antipolar orthorhombic zirconium oxide, absolute temperature 300 K; DFT-r2SCAN; lattice thermal conductivity: 8.8 W/(m K); isotopically pure lattice thermal conductivity: 8.9 W/(m K); lattice thermal conductivity in 100 nm grains: 6.5 W/(m K); lattice thermal diffusivity: 3.3 mm²/s; isochoric heat capacity: 2.65 MJ/(m³ K); heat capacity weighted anharmonic linewidth percent of frequency: 1.7; vs experimental value: ZrO2 (fluorite, Fm-3m): thermal conductivity = 2.1 W/(m K)
Am4 O9 Y1 (Imm2); DFT-r2SCAN; mean Bader charge (Y): 2.20 e; mean Bader charge (Am): 2.29 e; mean Bader charge (O): -1.26 e
Cr1 Ge1 Ir1 Mn1 (F-43m); DFT-r2SCAN; interband ε2 (3 eV): 17; interband ε2 (5 eV): 13
lanthanum orthovanadate (LaVO4) (P4/nbm), pressure: 3 GPa; WC; computed smallest direct gap: 2.483 eV
akimotoite (magnesium metasilicate) (R-3); optB88-vdW; lattice constant a: 4.772 Å; lattice constant c: 13.633 Å; vs experimental value: a = 4.729, c = 13.559 Å (diffraction)
Co1 Cu3 Ga4 Y2 (P-4m2); DFT-r2SCAN; computed band gap: 0.00 eV
Ca2ZnGe (P21/m); DFT-r2SCAN (remark: metallic, and in good metals electrons carry most of the heat); bulk over shear modulus: 1.34; longitudinal sound speed: 4.90 km/s; transverse sound speed: 3.00 km/s; mean sound speed: 3.31 km/s; Debye temperature: 337 K; minimum lattice thermal conductivity: 0.71 W/(m K)
Magnéli phase Ti6O11 (P-1), Cl substituting for O (site 3 of 11), 1 in 22; DFT-r2SCAN; density of states within about 0.4 eV of the Fermi level: 0.343 states/eV per atom; spin polarisation near the Fermi level: 56.68 %; net spin moment of the cell: 4.994 μB; largest spin moment on one atom: 0.518 μB
Ge7Si4C (Cm), neutral H interstitial, 36-atom cell; DFT-r2SCAN; density of states within about 0.4 eV of the Fermi level: 0.098 states/eV per atom
O9 Sc4 V2 (P-3c1); r2SCAN+U; rms displacement along one axis at 0 K (Sc): 0.041 Å; rms displacement along one axis at 0 K (V): 0.038 Å; rms displacement along one axis at 0 K (O): 0.055 Å
C2 O1 S3 Y6 (C2/m); DFT-r2SCAN; electrons per atom (filled shells, Y 4d): 1.8; band centre from the Fermi level (filled shells, Y 4d): -3.54 eV; electrons per atom (filled shells, C 2p): 3.4; band centre from the Fermi level (filled shells, C 2p): -2.36 eV; electrons per atom (filled shells, O 2p): 5.0; band centre from the Fermi level (filled shells, O 2p): -5.63 eV
beta-carborundum; rev-vdW-DF2; bulk modulus: 214 GPa; vs experimental value: bulk modulus = 210 GPa (cubic, polycrystal, 293 K)
Ca1 La1 Se2 (I41/amd); r2SCAN+rVV10; colour CIELAB (L*): 42; colour CIELAB (a*): 9; colour CIELAB (b*): 7; colour CIELAB (C*): 12
Ag2 Sn1 Te3 (Cmc21); DFT-HSE06; computed least direct gap: 0.62 eV
Cu1 Pd1 Sb2 Sr1 (P4/nmm); DFT-r2SCAN; field gradient Vzz (Sr): 0.16 ×10²¹ V/m²; field gradient's asymmetry (Sr): 0.00; quadrupole coupling size (Sr): 1.17 MHz; highest NQR line (Sr): 0.194 MHz; field gradient Vzz (Pd): 1.45 ×10²¹ V/m²; field gradient's asymmetry (Pd): 0.00
Cd4ZnSeTe4 (I-4m2), -0.75% biaxial strain in the (001) plane; Stillinger-Weber (force field); energy relative to the unstrained cell: 0.797 meV/atom; mean in-plane stress, positive in tension: -0.543 GPa
Sc3Ru4Sn (R-3m); DFT-r2SCAN; states at the Fermi level per eV per atom of its element (Sc 3d): 0.26; states at the Fermi level per eV per atom of its element (Ru 4d): 0.82; states at the Fermi level per eV per atom of its element (Sn 5s): 0.041; states at the Fermi level per eV per atom of its element (Sn 5p): 0.27
Ge2 S1 Se1 (R3m), electrons; r2SCAN + spin-orbit coupling (remark: The undoped crystal's own electrons and holes change the coefficient by 10 μV/K or more up to 10¹⁹ per cm³ at 600 K and up to 10¹⁹ at 900 K, and the second set's often at heavier doping and lower temperature too. Those values hang on the gap, and on giving electrons and holes the same relaxation time. r2SCAN usually makes a gap too narrow. HSE06 gives these bands a gap of 0.64 eV); Seebeck coefficient at 900 K (doping 1e+18 per cm³): -90 μV/K; Seebeck coefficient at 900 K (doping 1e+19 per cm³): -197 μV/K; Seebeck coefficient at 900 K (doping 1e+20 per cm³): -266 μV/K; Seebeck coefficient at 900 K (doping 1e+21 per cm³): -109 μV/K
AuPbBi (P3m1), +2% biaxial strain in the (0001) plane; DFT-r2SCAN; strain normal to the (0001) plane: -2.321 %
orthorhombic gadolinium scandium oxide; DFT-r2SCAN; bulk modulus: 177 GPa
Cl5 K4 Tl1 (I4/m); r2SCAN+rVV10; elastic constant (C11): 46.4 GPa; elastic constant (C12): 12.7 GPa; elastic constant (C13): 6.1 GPa; elastic constant (C33): 53.0 GPa; elastic constant (C44): 5.1 GPa; elastic constant (C66): 11.8 GPa
NiRh4Ir5 (P4/mmm); DFT-r2SCAN; unscreened plasma energy of free electrons: 8.33 eV; least unscreened plasma energy over polarisations: 7.44 eV; plasmonic quality −ε1/ε2 at 633 nm: 0.83; sunlight absorbed by an opaque piece: 19 %; daylight through a 10 nm film: 9 %; width of hyperbolic range: 0.00 eV
amorphous O66.67Sn33.33, point defect Cu_{Sn}, averaged over sites; DFT-HSE06 (remark: this method failed its lab check; a learned potential made the glass; only 3 of 6 sites gave a value); effective correlation energy U (charge -2): 2.44 eV
Ba1 Lu1 Se1 Sn2 Y1 (Amm2); r2SCAN+rVV10; shear modulus: 35 GPa; Young's modulus: 88 GPa